First-principles data

GdFe2H6 (Fm-3m), element: H / PET-OMat, harmonic, at constant volume, on a structure that the potential relaxed and DFT didn't / MLIP harmonic C_V(298 K): 126.0 J/(mol K)
rock-salt SrO / PET-OMAD-S (machine-learned potential) / linear CTE α_avg (300 K): 12.77 ×10⁻⁶ K⁻¹ / thermodynamic Grüneisen parameter γ_th at 300 K: 1.515 / constant-pressure heat capacity at 300 K: 45.98 J/(mol K) / entropy at 298.15 K: 56.48 J/(mol K) [measured: linear thermal expansion coefficient = 13.7 10⁻⁶/K (295 K, compiled room-temperature measurements), Grüneisen parameter = 1.68 (NaCl structure, thermodynamic), heat capacity = 45 J/(mol K) (298.15 K, evaluated compilation), standard entropy = 55.5 J/(mol K) (cubic, 298 K)]
SrCaO2 (P4/mmm) / LDA / linear CTE α_avg (300 K): 12.96 ×10⁻⁶ K⁻¹ / thermodynamic Grüneisen parameter γ_th at 300 K: 1.820 / constant-pressure heat capacity at 300 K: 89.04 J/(mol K) / entropy at 298.15 K: 97.04 J/(mol K)
NaLi2Br3 (P-3m1, #164) / PBEsol, quasi-harmonic to first order, at constant pressure / PBEsol specific heat at constant pressure at 300 K: 156.6 J/(mol K)
ZrCu2 (P6/mmm, #191) / a learned potential, quasi-harmonic to first order, at constant pressure, on a structure that the potential relaxed and DFT didn't / molar heat capacity C_p at 300 K using a machine-learning force field: 73.5 J/(mol K)
LiSmCu2P2 (P-3m1, #164) / PBEsol, quasi-harmonic to first order, at constant pressure, with the electrons' part, if any / PBEsol specific heat at constant pressure at 300 K: 138.6 J/(mol K)
O3-NaRhO2 / PBEsol / frequency of the lowest Γ-point optical mode (negative values denote imaginary frequencies): 175.2 cm⁻¹ / linear CTE α_avg (300 K): 11.10 ×10⁻⁶ K⁻¹ / thermodynamic Grüneisen parameter γ_th at 300 K: 1.373 / constant-pressure heat capacity at 300 K: 78.92 J/(mol K) / entropy at 298.15 K: 71.00 J/(mol K)
CsBaI3 (P4/nmm) / PBEsol, harmonic / PBEsol first phonon gap edge ratio (upper/lower, 1 if gapless): 1 / E_ZPE from PBEsol phonons: 11.1 meV/atom / vibrational entropy at 298 K (PBEsol): 288.0 J/(mol K) / constant-volume heat capacity at 298 K (PBEsol, harmonic approximation): 124.0 J/(mol K)
Nb2VB6 (R-3m, #166) / PBEsol / linear CTE α_avg (300 K): 5.760 ×10⁻⁶ K⁻¹ / thermodynamic Grüneisen parameter γ_th at 300 K: 1.671 / constant-pressure heat capacity at 300 K: 146.07 J/(mol K) / entropy at 298.15 K: 112.68 J/(mol K)
Rb3CuC4 (R-3m, #166) / r²SCAN, harmonic, at constant volume / harmonic phonon specific heat C_ph at 298 K using the r2SCAN functional: 168.0 J/(mol K)
YSc3Ni4Bi4 (P-43m, #215) / PBEsol / linear CTE α_avg (300 K): 11.13 ×10⁻⁶ K⁻¹ / thermodynamic Grüneisen parameter γ_th at 300 K: 1.667 / constant-pressure heat capacity at 300 K: 289.1 J/(mol K) / entropy at 298.15 K: 416.8 J/(mol K)
Cs2Rb3AgSb2 (R-3m), element: Rb / PBEsol, harmonic, at constant volume / constant-volume heat capacity at 298 K (PBEsol, harmonic approximation): 197.6 J/(mol K)
PbMgO3 (R3c) / PBEsol, harmonic, at constant volume / constant-volume heat capacity at 298 K (PBEsol, harmonic approximation): 99.5 J/(mol K)
BaBe2(PO4)2 (C2/c), element: Ba / a learned potential, harmonic, on a structure that the potential relaxed and DFT didn't / MLIP ratio of the top to the bottom of the first phonon gap (1 if gapless): 1.02 / zero-point energy from a machine-learned potential: 102.2 meV/atom / S_vib (298 K, MLIP): 192 J/(mol K) / Ba phonon band center (MLIP): 99 cm⁻¹ / rms displacement of Ba along one axis at 298 K from a machine-learned potential: 0.085 Å
AlSb / PBE / linear CTE α_avg (300 K): 5.250 ×10⁻⁶ K⁻¹ / thermodynamic Grüneisen parameter γ_th at 300 K: 0.616 / constant-pressure heat capacity at 300 K: 45.92 J/(mol K) / entropy at 298.15 K: 66.74 J/(mol K) [measured: linear thermal expansion coefficient = 4.88 10⁻⁶/K (300 K), Grüneisen parameter = 0.6 (high-temperature value, thermal expansion), heat capacity = 46.4 J/(mol K) (zincblende, 298.15 K), standard entropy = 63 J/(mol K) (zincblende, 298 K)]
NaFe4S4 (Cmmm), element: Fe / PBEsol, harmonic, at constant volume / constant-volume heat capacity at 298 K (PBEsol, harmonic approximation): 190.8 J/(mol K)
ordered Rb0.5Li0.5AlSe2 (Ima2, #46) / a learned potential, harmonic, on a structure that the potential relaxed and DFT didn't / MLIP ratio of the top to the bottom of the first phonon gap (1 if gapless): 1.04 / zero-point energy from a machine-learned potential: 36.6 meV/atom / S_vib (298 K, MLIP): 142.0 J/(mol K)
YPd3H (P6_3/mmc, #194) / r²SCAN, harmonic / upper-to-lower edge frequency ratio of the lowest phonon band gap (r2SCAN, 1 if no gap): 3.43 / phonon zero-point energy computed with the r2SCAN functional: 56.2 meV/atom / r²SCAN-calculated S_vib at 298 K: 155.5 J/(mol K)
Y3In5 (Cmcm, #63) / PBEsol, quasi-harmonic to first order, at constant pressure, with the electrons' part, if any / PBEsol specific heat at constant pressure at 300 K: 201.6 J/(mol K)
L12 TiIr3 / PET-OMAD-S (machine-learned potential) / frequency of the lowest Γ-point optical mode (negative values denote imaginary frequencies): 131.0 cm⁻¹ / linear CTE α_avg (300 K): 7.778 ×10⁻⁶ K⁻¹ / thermodynamic Grüneisen parameter γ_th at 300 K: 2.470 / constant-pressure heat capacity at 300 K: 96.12 J/(mol K) / entropy at 298.15 K: 131.88 J/(mol K)
niccolite (NiAs) / PET-OMAD-S (machine-learned potential) / frequency of the lowest Γ-point optical mode (negative values denote imaginary frequencies): 130.8 cm⁻¹ / linear CTE α_avg (300 K): 13.03 ×10⁻⁶ K⁻¹ / linear thermal expansion coefficient perpendicular to the c axis at 300 K: 10.14 ×10⁻⁶ K⁻¹ / linear expansion coefficient α_∥c at 300 K: 18.79 ×10⁻⁶ K⁻¹ / thermodynamic Grüneisen parameter γ_th at 300 K: 1.997 / constant-pressure heat capacity at 300 K: 48.20 J/(mol K)
Ca2Ni3F12 (R-3, #148) / a learned potential, harmonic, at constant volume, on a structure that the potential relaxed and DFT didn't / MLIP harmonic C_V(298 K): 347 J/(mol K)
D019 Ti3Al, pressurized to 4.5 GPa / PBEsol (remark: doubtful: the result may have an error that comes from the set-up or the analysis) / linear CTE α_avg (300 K): 6.806 ×10⁻⁶ K⁻¹ / linear thermal expansion coefficient perpendicular to the c axis at 300 K: 6.806 ×10⁻⁶ K⁻¹ / linear expansion coefficient α_∥c at 300 K: 6.807 ×10⁻⁶ K⁻¹ / thermodynamic Grüneisen parameter γ_th at 300 K: 1.191 / constant-pressure heat capacity at 300 K: 89.48 J/(mol K) / entropy at 298.15 K: 95.72 J/(mol K) [measured: Ti3Al (P63/mmc) at ambient pressure: linear thermal expansion coefficient = 12 10⁻⁶/K (296 to 1273 K)]
NaCl / PBE / linear CTE α_avg (300 K): 41.26 ×10⁻⁶ K⁻¹ / thermodynamic Grüneisen parameter γ_th at 300 K: 1.706 / constant-pressure heat capacity at 300 K: 51.08 J/(mol K) / entropy at 298.15 K: 74.30 J/(mol K) [measured: linear thermal expansion coefficient = 40 10⁻⁶/K (halite, 273 to 373 K), Grüneisen parameter = 1.63 (298 K, thermal expansion), heat capacity = 51.4 J/(mol K) (298 K), standard entropy = 72.1 J/(mol K) (halite, 298.15 K)]